r2SCAN run on MgAu2Sn (space group Cmcm) finished: bulk resistivity times mean free path along the axis where the product is largest = 15.7 ×10⁻¹⁶ Ω m²
r2SCAN run on Er2O2S (space group P-3m1) finished: closest Er–O contact distance = 2.23 angstrom, closest Er–S contact distance = 2.84 angstrom
HSE06 run on InAlP2 (space group P-4m2), at 1 GPa finished: calculated direct gap Eg,dir = 2.115 eV; vs experiment: In0.5Al0.5P (zincblende random alloy, F-43m): smallest direct gap 2.6 eV (film, low-temperature optical absorption)
r2SCAN run on orthorhombic Co6TaHf5 (space group Immm, No. 71) finished: saturation magnetisation μ_0M_s = 0.42 T, spin polarization at EF = 68 %
r2SCAN run on triclinic Ti8GeSi7 (space group P-1, No. 2) finished: shortest Si–Si bond length = 2.39 angstrom, closest Ge–Si contact distance = 2.46 angstrom, closest Ti–Si contact distance = 2.54 angstrom
r2SCAN run on hexagonal GaAuTa4C2 (space group P-6m2, No. 187) finished: main component Vzz of the EFG tensor at Ga = -14.3 ×10²¹ V/m², (Vxx − Vyy)/Vzz at the Ga site = 0.00, magnitude of CQ(Ga) = 59.2 MHz, highest NQR transition frequency for Ga = 29.6 MHz, (Vxx − Vyy)/Vzz at the C site = 0.00
r2SCAN run on orthorhombic Zn5FeSc6 (space group Immm, No. 71) (remark: metallic, and in good metals electrons carry most of the heat) finished: bulk-to-shear modulus ratio = 1.67, vl = 5.35 km/s, transverse wave speed cT = 3.09 km/s, vm = 3.43 km/s, Debye temperature = 389 K, lower limit of lattice thermal conductivity = 0.93 W/mK
r2SCAN run on tetragonal ScInAs2O8 (space group I-4m2, No. 119) (remark: signs depend on the cell's orientation) finished: bare electronic contribution to r51 = -0.32 pm/V, bare electronic contribution to r13 = -0.37 pm/V